Computed values

Ba3SrIrO6 (R-3c) by r²SCAN => vibrational entropy S_vib at T = 50 K 30 J/(mol K), vibrational entropy S_vib at T = 100 K 94 J/(mol K), vibrational entropy S_vib at T = 200 K 210 J/(mol K), vibrational entropy S_vib at T = 298 K 298 J/(mol K), vibrational entropy S_vib at T = 600 K 475 J/(mol K), vibrational entropy S_vib at T = 1000 K 613 J/(mol K)
Tb2BaS4 (No. 62) by r2SCAN+rVV10 => vibrational entropy S_vib at T = 50 K 27.3 J/(mol K), vibrational entropy S_vib at T = 100 K 81.2 J/(mol K), vibrational entropy S_vib at T = 200 K 172.9 J/(mol K), vibrational entropy S_vib at T = 298 K 235.9 J/(mol K), vibrational entropy S_vib at T = 600 K 353.5 J/(mol K), vibrational entropy S_vib at T = 1000 K 441.7 J/(mol K)
Sc3C4 (No. 128) by r²SCAN => vibrational entropy S_vib at T = 50 K 2.8 J/(mol K), vibrational entropy S_vib at T = 100 K 18.2 J/(mol K), vibrational entropy S_vib at T = 200 K 66.5 J/(mol K), vibrational entropy S_vib at T = 298 K 111.3 J/(mol K), vibrational entropy S_vib at T = 600 K 210.7 J/(mol K), vibrational entropy S_vib at T = 1000 K 293.3 J/(mol K)
Th6Mn23-type Co23Hf6 by r²SCAN => vibrational entropy S_vib at T = 50 K 61 J/(mol K), vibrational entropy S_vib at T = 100 K 246 J/(mol K), vibrational entropy S_vib at T = 200 K 606 J/(mol K), vibrational entropy S_vib at T = 298 K 861 J/(mol K), vibrational entropy S_vib at T = 600 K 1348 J/(mol K), vibrational entropy S_vib at T = 1000 K 1711 J/(mol K)
Zn2GeTe4 (No. 121) by r2SCAN+rVV10 => vibrational entropy S_vib at T = 50 K 51.8 J/(mol K), vibrational entropy S_vib at T = 100 K 124.6 J/(mol K), vibrational entropy S_vib at T = 200 K 226.8 J/(mol K), vibrational entropy S_vib at T = 298 K 292.6 J/(mol K), vibrational entropy S_vib at T = 600 K 411.6 J/(mol K), vibrational entropy S_vib at T = 1000 K 500.5 J/(mol K)
ScCoCsSe3 (No. 63) by r2SCAN+rVV10 => vibrational entropy S_vib at T = 50 K 36.0 J/(mol K), vibrational entropy S_vib at T = 100 K 93.0 J/(mol K), vibrational entropy S_vib at T = 200 K 177.6 J/(mol K), vibrational entropy S_vib at T = 298 K 233.4 J/(mol K), vibrational entropy S_vib at T = 600 K 335.4 J/(mol K), vibrational entropy S_vib at T = 1000 K 411.6 J/(mol K)
FeLiSi2O6 clinopyroxene (No. 14) by r2SCAN+U => vibrational entropy S_vib at T = 50 K 5 J/(mol K), vibrational entropy S_vib at T = 100 K 26 J/(mol K), vibrational entropy S_vib at T = 200 K 87 J/(mol K), vibrational entropy S_vib at T = 298 K 144 J/(mol K), vibrational entropy S_vib at T = 600 K 279 J/(mol K), vibrational entropy S_vib at T = 1000 K 396 J/(mol K)
C7H7NO6Zn (No. 15) by r2SCAN+rVV10 => vibrational entropy S_vib at T = 50 K 22 J/(mol K), vibrational entropy S_vib at T = 100 K 73 J/(mol K), vibrational entropy S_vib at T = 200 K 172 J/(mol K), vibrational entropy S_vib at T = 298 K 257 J/(mol K), vibrational entropy S_vib at T = 600 K 471 J/(mol K), vibrational entropy S_vib at T = 1000 K 680 J/(mol K)
MgPSeS2 (No. 12) by r2SCAN+rVV10 => vibrational entropy S_vib at T = 50 K 11.5 J/(mol K), vibrational entropy S_vib at T = 100 K 39.0 J/(mol K), vibrational entropy S_vib at T = 200 K 91.5 J/(mol K), vibrational entropy S_vib at T = 298 K 132.0 J/(mol K), vibrational entropy S_vib at T = 600 K 212.0 J/(mol K), vibrational entropy S_vib at T = 1000 K 274.0 J/(mol K)
Nb4Sr5O15 (No. 165) by r²SCAN => vibrational entropy S_vib at T = 50 K 41 J/(mol K), vibrational entropy S_vib at T = 100 K 149 J/(mol K), vibrational entropy S_vib at T = 200 K 365 J/(mol K), vibrational entropy S_vib at T = 298 K 540 J/(mol K), vibrational entropy S_vib at T = 600 K 907 J/(mol K), vibrational entropy S_vib at T = 1000 K 1200 J/(mol K); vs experiment: standard entropy = 524.4 J/(mol K) (298 K, literature standard entropy)
BaSF (No. 12) by r²SCAN => vibrational entropy S_vib at T = 50 K 11.7 J/(mol K), vibrational entropy S_vib at T = 100 K 36.0 J/(mol K), vibrational entropy S_vib at T = 200 K 75.3 J/(mol K), vibrational entropy S_vib at T = 298 K 102.3 J/(mol K), vibrational entropy S_vib at T = 600 K 152.7 J/(mol K), vibrational entropy S_vib at T = 1000 K 190.2 J/(mol K)
CuZr5Sb3 (No. 193) by r²SCAN => vibrational entropy S_vib at T = 50 K 27.9 J/(mol K), vibrational entropy S_vib at T = 100 K 104.4 J/(mol K), vibrational entropy S_vib at T = 200 K 229.5 J/(mol K), vibrational entropy S_vib at T = 298 K 313.2 J/(mol K), vibrational entropy S_vib at T = 600 K 466.2 J/(mol K), vibrational entropy S_vib at T = 1000 K 579.6 J/(mol K)
Au2CaF8 (No. 97) by r²SCAN => vibrational entropy S_vib at T = 50 K 35 J/(mol K), vibrational entropy S_vib at T = 100 K 99 J/(mol K), vibrational entropy S_vib at T = 200 K 211 J/(mol K), vibrational entropy S_vib at T = 298 K 297 J/(mol K), vibrational entropy S_vib at T = 600 K 471 J/(mol K), vibrational entropy S_vib at T = 1000 K 606 J/(mol K)
Na3SbO3 (No. 217) by r²SCAN => vibrational entropy S_vib at T = 50 K 11.9 J/(mol K), vibrational entropy S_vib at T = 100 K 46.2 J/(mol K), vibrational entropy S_vib at T = 200 K 117.6 J/(mol K), vibrational entropy S_vib at T = 298 K 172.9 J/(mol K), vibrational entropy S_vib at T = 600 K 283.5 J/(mol K), vibrational entropy S_vib at T = 1000 K 370.3 J/(mol K)
WCa2O5 (No. 5) by r²SCAN => vibrational entropy S_vib at T = 50 K 12.0 J/(mol K), vibrational entropy S_vib at T = 100 K 41.6 J/(mol K), vibrational entropy S_vib at T = 200 K 106.4 J/(mol K), vibrational entropy S_vib at T = 298 K 161.6 J/(mol K), vibrational entropy S_vib at T = 600 K 280.8 J/(mol K), vibrational entropy S_vib at T = 1000 K 378.4 J/(mol K)
VFeAsO6 (No. 102) by r2SCAN+U => vibrational entropy S_vib at T = 50 K 3.6 J/(mol K), vibrational entropy S_vib at T = 100 K 20.7 J/(mol K), vibrational entropy S_vib at T = 200 K 76.5 J/(mol K), vibrational entropy S_vib at T = 298 K 132.3 J/(mol K), vibrational entropy S_vib at T = 600 K 261.0 J/(mol K), vibrational entropy S_vib at T = 1000 K 369.0 J/(mol K)
BaMnAs2O8 (No. 12) by r2SCAN+U => vibrational entropy S_vib at T = 50 K 22 J/(mol K), vibrational entropy S_vib at T = 100 K 67 J/(mol K), vibrational entropy S_vib at T = 200 K 158 J/(mol K), vibrational entropy S_vib at T = 298 K 235 J/(mol K), vibrational entropy S_vib at T = 600 K 408 J/(mol K), vibrational entropy S_vib at T = 1000 K 551 J/(mol K)
CuTeSeCl (P21/c) by r2SCAN+rVV10 => vibrational entropy S_vib at T = 50 K 26.0 J/(mol K), vibrational entropy S_vib at T = 100 K 65.2 J/(mol K), vibrational entropy S_vib at T = 200 K 122.4 J/(mol K), vibrational entropy S_vib at T = 298 K 159.6 J/(mol K), vibrational entropy S_vib at T = 600 K 228.0 J/(mol K), vibrational entropy S_vib at T = 1000 K 278.4 J/(mol K)
half-Heusler titanium cobalt antimonide (TiCoSb) (No. 216) by r²SCAN => vibrational entropy S_vib at T = 50 K 4.5 J/(mol K), vibrational entropy S_vib at T = 100 K 21.0 J/(mol K), vibrational entropy S_vib at T = 200 K 56.1 J/(mol K), vibrational entropy S_vib at T = 298 K 81.9 J/(mol K), vibrational entropy S_vib at T = 600 K 131.7 J/(mol K), vibrational entropy S_vib at T = 1000 K 169.5 J/(mol K)
Al3Pt5 (No. 55) by r²SCAN => vibrational entropy S_vib at T = 50 K 37.6 J/(mol K), vibrational entropy S_vib at T = 100 K 104.8 J/(mol K), vibrational entropy S_vib at T = 200 K 210.4 J/(mol K), vibrational entropy S_vib at T = 298 K 281.6 J/(mol K), vibrational entropy S_vib at T = 600 K 416.0 J/(mol K), vibrational entropy S_vib at T = 1000 K 516.8 J/(mol K)
CdSc2Se4 (Fd-3m) by r2SCAN+rVV10 => vibrational entropy S_vib at T = 50 K 32.2 J/(mol K), vibrational entropy S_vib at T = 100 K 93.1 J/(mol K), vibrational entropy S_vib at T = 200 K 189.7 J/(mol K), vibrational entropy S_vib at T = 298 K 254.1 J/(mol K), vibrational entropy S_vib at T = 600 K 373.1 J/(mol K), vibrational entropy S_vib at T = 1000 K 461.3 J/(mol K)
Rh2CaO4 (No. 227) by r²SCAN => vibrational entropy S_vib at T = 50 K 7.0 J/(mol K), vibrational entropy S_vib at T = 100 K 26.6 J/(mol K), vibrational entropy S_vib at T = 200 K 75.6 J/(mol K), vibrational entropy S_vib at T = 298 K 121.8 J/(mol K), vibrational entropy S_vib at T = 600 K 226.1 J/(mol K), vibrational entropy S_vib at T = 1000 K 310.8 J/(mol K)
HgCd7Te8 (F-43m) by r2SCAN+rVV10 => vibrational entropy S_vib at T = 50 K 182 J/(mol K), vibrational entropy S_vib at T = 100 K 374 J/(mol K), vibrational entropy S_vib at T = 200 K 622 J/(mol K), vibrational entropy S_vib at T = 298 K 776 J/(mol K), vibrational entropy S_vib at T = 600 K 1051 J/(mol K), vibrational entropy S_vib at T = 1000 K 1254 J/(mol K)
FrGeCl3 (R3m) by r2SCAN+rVV10 => vibrational entropy S_vib at T = 50 K 55.5 J/(mol K), vibrational entropy S_vib at T = 100 K 112.5 J/(mol K), vibrational entropy S_vib at T = 200 K 187.5 J/(mol K), vibrational entropy S_vib at T = 298 K 234.5 J/(mol K), vibrational entropy S_vib at T = 600 K 320.0 J/(mol K), vibrational entropy S_vib at T = 1000 K 383.5 J/(mol K)